Computed values

TaN [#189], external pressure of 9 GPa
functional: r2SCAN meta-GGA
volume: 11.1 Å³/atom
expt.: TaN (P-62m) at ambient pressure: volume = 11.34 Å³/atom (diffraction)

B2 PdCu [#221], -2% uniaxial deformation along [110]
functional: MEAM (force field)
energy relative to the unstrained cell: 0.785 meV/atom
uniaxial stress, positive in tension: -0.827 GPa

RbLuSe2 [#166]
functional: DFT (PBEsol)
density: 6.085 g/cm³
mean distance to the nearest neighbour: 2.954 Å
lattice constant a: 4.097 Å
lattice constant c: 23.56 Å
mean distance from the Se site to its 3 nearest neighbours: 2.815 Å
expt.: a = 4.129, c = 23.614 Å (153 K, diffraction)

TlGaSe2 [#140], at the lattice parameters of TlInSe2
functional: PET-OMAD-S (machine-learned potential)
remark: without LO-TO splitting
highest zone-center phonon frequency: 243 cm-1

ZnSeO4 [#82]
functional: r2SCAN meta-GGA
volume: 16.7 Å³/atom

ZrTiO4 [#5], at the lattice parameters of ZrSnO4
functional: HSE03
calculated band gap: 4.97 eV
expt.: unstrained ZrTiO4 (alloy, Pbcn): band gap = 3.65 eV (diffuse reflectance at room temperature)

Rb2PtF6 [#164]
functional: DFT (PBE)
lattice constant a: 6.092 Å
lattice constant c: 4.990 Å
density: 4.971 g/cm³
mean distance to the nearest neighbour: 2.213 Å
shortest distance from Rb to its first shell of neighbours: 3.068 Å
longest distance from Rb to its first shell of neighbours: 3.116 Å
expt.: a = 5.96, c = 4.83 Å (trigonal)

Na2RhH3 [#71]
functional: r2SCAN+rVV10
net magnetic moment: 0.00 μB/atom

In2AlP2As [#156], (11-20) facet, thickness t = 8.3 Å
functional: DFT (PBE)
calculated band gap: 1.39 eV

LiMg2Bi [#225]
functional: r2SCAN meta-GGA
density: 4.52 g/cm³
energy above competing phases: 301 meV/atom
cohesive energy: 1.92 eV/atom
states at Fermi level: 0.32 per eV per atom

Ni2GaSi3 [P-4m2]
functional: r2SCAN meta-GGA
density: 5.65 g/cm³
energy above competing phases: -18 meV/atom
cohesive energy: 4.74 eV/atom
states at Fermi level: 0.17 per eV per atom

NaAlSiO4 [#82]
functional: PBEsol, of the electrons alone, at long wavelengths
refractive index: 1.564
birefringence: 0.013
expt.: NaAlSiO4 (high carnegieite, cubic): refractive index = 1.51 (at 589 nm); NaAlSiO4 (nepheline, P63): size of the birefringence = 0.005 (single crystal, at 589 nm)